Calculated properties

Q: What does DFT (PBEsol) give for Hf3InN4 (#221)?
A: The volume per atom is 11.8 Å³/atom.

Q: What does DFT (PBEsol) give for YScGa2O6 (#147)?
A: The volume per atom is 11.5 Å³/atom.

Q: What does PET-OMat-S (machine-learned potential) give for ordered Ga0.2In0.8P0.4As0.6 (#160)?
A: The volume per atom is 27.2 Å³/atom.

Task: estimate the DFT (PBEsol) result for Mg4RhCu3 (P4/mmm).
Answer: volume per atom 14.9 Å³/atom

Q: What does DFT (PBEsol) give for tetragonal CaTiO3 (I4/mcm) (-1.5% uniaxial strain along [110])?
A: The volume per atom is 11.0 Å³/atom.
In the lab, unstrained CaTiO3 (I4/mcm) shows a volume of 11.76 Å³/atom (298 K, diffraction).

Q: What does r2SCAN+rVV10 give for Ba6AgSb2I3 (C2/m)?
A: The volume per atom is 43.5 Å³/atom.

Task: estimate the HSE06 hybrid DFT result for B20 NiSi (P213) (+2.4% uniaxial strain along [111]).
Answer: volume per atom 11.2 Å³/atom
Experiment gives unstrained NiSi (Pnma) a volume of 12.10 Å³/atom (diffraction).

Task: estimate the r2SCAN meta-GGA result for Y4PdGe3 (Pmm2).
Answer: volume per atom 22.9 Å³/atom

Q: What does r2SCAN meta-GGA give for CoIrGa2 (#225)?
A: The volume per atom is 13.0 Å³/atom.

Task: estimate the r2SCAN meta-GGA result for RbHo2Cu3S5 (#63).
Answer: volume per atom 20.3 Å³/atom
As measured, it has a volume of 20.47 Å³/atom (153 K, diffraction).

Q: What does r2SCAN meta-GGA give for Mo2IrRh (#25)?
A: The volume per atom is 14.6 Å³/atom.

Task: estimate the r2SCAN meta-GGA result for Sc3CoAg2 (#65).
Answer: volume per atom 18.2 Å³/atom

Task: estimate the PET-MAD-S 1.6 (machine-learned potential) result for Ga2SeTe2 (#44) (at 8 GPa).
Answer: volume per atom 25.0 Å³/atom

Q: What does r2SCAN+rVV10 give for Cs2N2Te (R-3m)?
A: The volume per atom is 34.7 Å³/atom.

Q: What does r2SCAN+rVV10 give for Tl4YNp3S8 (#166)?
A: The volume per atom is 26.8 Å³/atom.

Task: estimate the r2SCAN+U result for Na7Co2O6 (#9).
Answer: volume per atom 14.2 Å³/atom
When Na7Co2O6 (C2/c) is measured, the volume is 14.47 Å³/atom (diffraction).

Q: What does r2SCAN meta-GGA give for AgAuCd2 (#225)?
A: The volume per atom is 18.7 Å³/atom.
Measurements on it find a volume of 18.35 Å³/atom (diffraction).

Task: estimate the r2SCAN meta-GGA result for HfAuIn2 (#123).
Answer: volume per atom 20.3 Å³/atom

Task: estimate the r2SCAN meta-GGA result for CaIrSi3 (I4mm).
Answer: volume per atom 17.3 Å³/atom

Q: What does HSE06 hybrid DFT give for TlPb2TaO6 (C2/m)?
A: The volume per atom is 14.2 Å³/atom.

Task: estimate the r2SCAN+rVV10 result for RbTl2CuCl5 (I4/mcm).
Answer: volume per atom 26.8 Å³/atom

Task: estimate the DFT (PBEsol) result for Cd3SnSe3Te (Amm2).
Answer: volume per atom 24.4 Å³/atom

Task: estimate the r2SCAN meta-GGA result for La3PdSn3 (#12).
Answer: volume per atom 29.1 Å³/atom

Q: What does optB88-vdW give for NaYS2 (#141)?
A: The volume per atom is 22.2 Å³/atom.
When NaYS2 (R-3m) is measured, the volume is 22.49 Å³/atom (302 K, diffraction).

Task: estimate the DFT (PBEsol) result for In7Pb5 (#25).
Answer: volume per atom 27.7 Å³/atom

Q: What does r2SCAN meta-GGA give for BaSi6ON8 (#44)?
A: The volume per atom is 11.9 Å³/atom.

Q: What does r2SCAN meta-GGA give for LaNi2Ge (R-3m)?
A: The volume per atom is 18.0 Å³/atom.

Task: estimate the r2SCAN meta-GGA result for TiRuRhIn (#216).
Answer: volume per atom 15.4 Å³/atom

Task: estimate the r2SCAN meta-GGA result for ScHf2Ni9 (#166).
Answer: volume per atom 12.9 Å³/atom

Task: estimate the r2SCAN meta-GGA result for Ni2BeZn (#123).
Answer: volume per atom 10.1 Å³/atom

Q: What does vdW-DF2 give for ordered Hf0.5Ti1.5MoPt (#107) (+2.4% biaxial strain in the (110) plane)?
A: The volume per atom is 18.0 Å³/atom.

Q: What does DFT (PBEsol) give for SrMgSn2Al (#119)?
A: The volume per atom is 26.4 Å³/atom.